Task: estimate the HSE06 result for the Sc-Ru-Sn compound Sc2Ru3Sn (P-3m1, no. 164).
Answer: average volume per atom 16 Å3/atom

Q: What does r2SCAN give for MgSnTeO6 (P312)?
A: The average volume per atom is 12 Å3/atom.

Task: estimate the vdW-DF-C09 result for Mg2Al2S2Se3 (P-3m1, no. 164) (-4.5% strain applied along the [1-100] axis).
Answer: average volume per atom 22 Å3/atom

Q: What does MACE-MPA-0 (machine-learned potential) give for LiAg2Si (lithium silver silicide) (Fm-3m, no. 225)?
A: The average volume per atom is 16 Å3/atom.

Q: What does PBEsol give for Y5CoHg4 (P4/mmm) (at 2 GPa)?
A: The average volume per atom is 23 Å3/atom.

Q: What does r2SCAN give for SrTiP2O8 (C2/m, no. 12)?
A: The average volume per atom is 13 Å3/atom.
Experimentally, SrTiP2O8 (C2/c) has a volume of 12.90 Å³/atom (293 K, diffraction).

Task: estimate the HSE06+D3 result for AgVO2(NO3) (P21/m, no. 11).
Answer: average volume per atom 13 Å3/atom

Task: estimate the r2SCAN result for Y4Pd12P (yttrium palladium phosphide) (Im-3m, no. 229).
Answer: average volume per atom 17 Å3/atom

Task: estimate the r2SCAN+rVV10 result for YMgInSe3 (yttrium magnesium indium selenide) (Cmcm, no. 63).
Answer: average volume per atom 27 Å3/atom

Task: estimate the r2SCAN result for the Ta-W-Mo compound Ta2W3Mo2 (R-3m, no. 166).
Answer: average volume per atom 16 Å3/atom

Q: What does rev-vdW-DF2 give for Hf3VTe8 (hafnium vanadium telluride) (R-3m, no. 166)?
A: The average volume per atom is 29 Å3/atom.

Q: What does PBEsol give for the Fe-Cu-Al compound FeCu2Al4 (R3m, no. 160) (R3m chemical order, 50% hetero-pairs)?
A: The average volume per atom is 14 Å3/atom.